Computed values

Calculations on RaSrMgMoO6 (F-43m) with hybrid DFT (HSE06) (remark: without LO-TO splitting) yield a top optical phonon of 812 cm⁻¹.
Calculations on NbFeP (Pnma) with DFT (r2SCAN) yield a reflectance (450 nm) of 52 %, a reflectance (550 nm) of 56 %, a reflectance (633 nm) of 58 % and a reflectance (650 nm) of 58 %.
Calculations on C$_9$H$_9$N$_3$O$_2$S$_2$ (P$\bar{1}$) with r²SCAN+rVV10 yield an electron mass (at 11° from [101]) of 1.5 m_e, an electron mass (at 13° from the normal to the ac plane) of 4.2 m_e and an electron mass (at 27° from [11−1]) of 4.7 m_e.
Calculations on Ca$_3$VN$_3$ (Cmcm) (at 300 K) with DFT (r2SCAN) yield a frequency below which heat is carried (50%) of 74 cm-1 and a frequency below which heat is carried (90%) of 229 cm-1.
Calculations on CaAg$_2$Au$_4$Ga (R$\bar{3}$m) with DFT (r2SCAN) yield a states at the Fermi level of 0.25 per eV per atom.
Calculations on NaCaBeF5 (C2/c) with DFT (r2SCAN) yield a hole mass (at 3° from a) of 6.5 m_e, a hole mass (along b) of 28 m_e and a hole mass (at 3° from the normal to the ab plane) of 44 m_e.
Calculations on Sr$_3$Cu$_2$O$_4$F$_2$ (I4/mmm) with r²SCAN+U yield a quadrupole coupling size (O) of 6.89 MHz, a highest NQR line (O) of 1.98 MHz, a field gradient Vzz (F) of -0.98 ×10²¹ V/m² and a field gradient's asymmetry (F) of 0.00.
With DFT-PBEsol, we obtain for Cu$_3$Nb$_2$O$_8$ (P$\bar{1}$) (remark: not the ground state) a density of states within about 0.4 eV of the Fermi level of 0.296 states/eV per atom and a largest spin moment on one atom of 0.535 μB. In experiments on it, the ordered moment is 0.89 μB (triclinic, polar helicoidal magnetic phase, powder, for Cu, 1.6 K).
With r²SCAN+U+rVV10, we obtain for Na$_6$CoBr$_6$Cl$_2$ (R$\bar{3}$m) an energy above hull of 18 meV/atom and a density of 3.27 g/cm³.
With DFT (r2SCAN), we obtain for Ca$_2$Pd$_4$Ge$_3$ (Cmce) an energy of formation of -0.71 eV per atom.
With r²SCAN+rVV10, we obtain for BaCu$_2$SiTe$_4$ (I222) a nearest neighbours (Cu–Te) of 2.48 Å, a nearest neighbours (Si–Te) of 2.53 Å and a nearest neighbours (Ba–Te) of 3.57 Å.
With r²SCAN+rVV10, we obtain for the (0001) facet of TlCu$_3$O$_2$ (P$\bar{3}$m1) a surface ionization energy of 4.29 eV.
With optB88-vdW, we obtain for Heusler Mn$_2$VGa (Fm$\bar{3}$m) an energy of formation of -0.22 eV per atom.
With DFT (r2SCAN), we obtain for ScAg$_3$In (Cmcm) a calculated band gap of 0.00 eV.
Calculations on the (10-10) surface of Hf2GaN (P63/mmc) (13.8 Å film) with HSE12 yield a calculated band gap of 0.00 eV.
With DFT (r2SCAN), we obtain for Ni$_2$InSn (Pmm2) an elastic constant (C44) of 42.9 GPa, an elastic constant (C55) of 52.0 GPa and an elastic constant (C66) of 52.1 GPa.
With DFT (r2SCAN), we obtain for Ga$_5$Al$_3$GeO$_{14}$ (R3) a density of 5.25 g/cm³, an energy above competing phases of 50 meV/atom and a cohesive energy of 5.39 eV/atom.
Calculations on InGa$_2$NAs$_2$ (Cm) with DFT-PBEsol yield a bulk modulus of 82 GPa.
With B3LYP, we obtain for AlV$_4$S$_8$ (F$\bar{4}$3m) a calculated band gap of 1.65 eV.
With DFT (r2SCAN), we obtain for HfZrCu2Ga2 (P-6m2) a quadrupole coupling size (Zr) of 28.1 MHz, a highest NQR line (Zr) of 8.43 MHz, a field gradient Vzz (Cu) of 0.26 ×10²¹ V/m², a field gradient's asymmetry (Cu) of 0.00, a quadrupole coupling size (Cu) of 1.40 MHz and a highest NQR line (Cu) of 0.702 MHz.
Calculations on Ba$_2$LaCu$_2$TaO$_8$ (P4/mmm) with DFT (r2SCAN) yield an electron density of states mass of 1.7 m_e, an effective density of conduction states at 300 K of 5.4e+19 per cm³, a distance to the next conduction band of its spin of 0.02 eV, a hole mass of 0.66 m_e, a hole density of states mass of 3.3 m_e and an effective density of valence states at 300 K of 1.5e+20 per cm³.
With r²SCAN+U, we obtain for Cs$_2$VH$_4$F$_{10}$ (P2$_1$/c) an energy of formation of -2.49 eV per atom.
Calculations on BaAl$_2$ (Fd$\bar{3}$m) with DFT (r2SCAN) yield an energy of formation of -0.24 eV per atom.
With r²SCAN+rVV10, we obtain for Cs$_5$PtBi$_2$ (R$\bar{3}$m) a resistivity times mean free path along worst axis of 508 ×10⁻¹⁶ Ω m².
Calculations on Ag2InBSe4 (I-4) with DFT (r2SCAN) yield a volume of 23.5 Å³ per atom.
Calculations on AgAu2 (P-3m1) with DFT (r2SCAN) yield a mean Bader charge (Ag) of 0.26 e and a mean Bader charge (Au) of -0.13 e.
With PET-OMat-S (machine-learned potential), we obtain for Ni$_2$CrTaO$_6$ (R3) a volume of 10.7 Å³ per atom.
With r²SCAN+rVV10, we obtain for AlSiO$_x$N$_y$ glass (Al:Si = 57:43, O:N = 51:49) (remark: a learned potential made the glass) an electronic dielectric constant of 3.43 and a static dielectric constant of 9.03.
With r²SCAN+U, we obtain for Co1 F2 O3 W1 (Cmcm) a shear modulus of 46.9 GPa, a Young's modulus of 123 GPa, a Poisson ratio of 0.31, a density of 6.15 g/cm³, a hydrostatic bulk modulus of 102 GPa and a universal anisotropy index of 1.8.
Calculations on beta-MgMoO$_4$ (C2/m) with DFT (r2SCAN) yield a vibrational free energy (50 K) of 74 meV/atom, a vibrational free energy (100 K) of 72 meV/atom, a vibrational free energy (200 K) of 63 meV/atom, a vibrational free energy (298 K) of 46 meV/atom, a vibrational free energy (600 K) of -39 meV/atom and a vibrational free energy (1000 K) of -207 meV/atom.
Calculations on ScInSeS (R3m) with DFT (r2SCAN) yield an electron Frohlich coupling of 1.50, an electron polaron binding of 37 meV, an electron polaron mass of 0.75 m_e, a hole Frohlich coupling of 1.15, a hole polaron binding of 28 meV and a hole polaron mass of 0.43 m_e.
Calculations on Y$_2$Rh$_2$Au (P4/mbm) with DFT (r2SCAN) yield a permittivity at 633 nm (ε1) of -0.92 and a permittivity at 633 nm (ε2) of 27.